First-principles data

Calculations on CoLuC₂ (space group Amm2) with r²SCAN+rVV10 yield a lattice constant a of 3.413 Å, a lattice constant b of 4.436 Å and a lattice constant c of 5.900 Å. In experiments on CoLuC2 (Amm2), a = 3.421, b = 4.488, c = 5.989 Å (295 K, powder X-ray diffraction, on the paper's own axes).

Calculations on the S_O defect in NbLaPO (space group P4/nmm) (1 in 8) with r²SCAN yield a lattice constant a of 4.089 Å, a lattice constant c of 9.351 Å, a mean distance from the doped site to its 4 nearest neighbours of 2.620 Å and a change in volume per atom of 3.038 %.

Calculations on SnPtMgLi (space group F4̄3m) with r²SCAN yield a lattice constant a of 6.438 Å, a density of 8.587 g/cm³ and a mean distance to the nearest neighbour of 2.788 Å. When it is measured, a = 6.397 Å (diffraction).

Calculations on Co2Ga2Se5 (space group P-3m1) with rVV10 yield a lattice constant a of 3.773 Å, a lattice constant c of 15.63 Å, a density of 5.618 g/cm³, a mean distance to the nearest neighbour of 2.464 Å, a shortest distance from Co to its first shell of neighbours of 2.411 Å and a longest distance from Co to its first shell of neighbours of 2.665 Å.

Calculations on GaCo₂FeC (space group P4/mmm) with r²SCAN yield a lattice constant a of 3.763 Å, a lattice constant c of 3.740 Å, a density of 8.012 g/cm³, a mean distance to the nearest neighbour of 2.031 Å and a mean distance from Ga to its 12 nearest neighbours of 2.655 Å.

Calculations on As substituting for Al in B2 CoAl (space group Pm-3m) (25% As) with r²SCAN yield a lattice constant a of 2.842 Å, a mean distance from the doped site to its 8 nearest neighbours of 2.462 Å and a change in volume per atom of 2.271 %.

With GGA-PBEsol, we obtain for Cr7Ga (space group I4/mmm) (remark: doubtful) a lattice constant a of 4.036 Å, a lattice constant c of 11.45 Å, a density of 7.727 g/cm³ and a mean distance to the nearest neighbour of 2.438 Å.

Calculations on C6N4 (space group P21/c) (at 1.5 GPa) with r²SCAN+D3(BJ) yield a lattice constant a of 6.656 Å, a lattice constant b of 5.806 Å, a lattice constant c of 9.121 Å, a density of 1.567 g/cm³, a mean distance to the nearest neighbour of 1.195 Å and a shortest distance from C to its first shell of neighbours of 1.152 Å. In experiments on C6N4 (P21/c), b = 6.214 Å (295 K, diffraction, on the paper's own axes).